Simulation summary

Pd5Bi (space group P-3m1) by r²SCAN → cell volume per atom 16.4 Å³/atom
Y2AuIn3 (space group Pmm2) by r²SCAN → cell volume per atom 24.2 Å³/atom
Ta6W2Mo (space group C2/m) by r²SCAN → cell volume per atom 17.2 Å³/atom
Zr6VSb2 (space group P-62m) by GGA-PBEsol → cell volume per atom 21.1 Å³/atom
Cs2ThBr5I (space group I4mm), +1.6% uniaxial strain along [100] by r²SCAN → cell volume per atom 42.6 Å³/atom
RbTlBiBr6 (space group P312) by r²SCAN+rVV10 → cell volume per atom 38.8 Å³/atom
Ti3Ge (space group Pm-3n) by GGA-PBEsol → cell volume per atom 15.5 Å³/atom
TiNb3Ru (space group R3m) by LDA → cell volume per atom 15.8 Å³/atom
MnCo2 (space group P-3m1) by r²SCAN → cell volume per atom 11.8 Å³/atom
ceria (CeO2) (space group Fm-3m), -1% biaxial strain in the (001) plane by GGA-PBEsol → cell volume per atom 12.9 Å³/atom; vs observed: unstrained CeO2 (Fm-3m): volume 13.20 Å³/atom (diffraction)
Mg2TiPd3 (space group P4/mmm) by r²SCAN → cell volume per atom 15.9 Å³/atom
Cs2VI5Cl (space group Cm) by r²SCAN+U+rVV10 → cell volume per atom 39.0 Å³/atom
PdSiSe3 (space group C2/m) by r²SCAN+rVV10 → cell volume per atom 23.9 Å³/atom
TaNb2N3 (space group P-62c) by HISS → cell volume per atom 11.1 Å³/atom
Hf2Zn3In (space group Fmmm) by r²SCAN → cell volume per atom 17.8 Å³/atom
SnSi4O9 (space group C2), at 3 GPa by r²SCAN+rVV10 → cell volume per atom 10.8 Å³/atom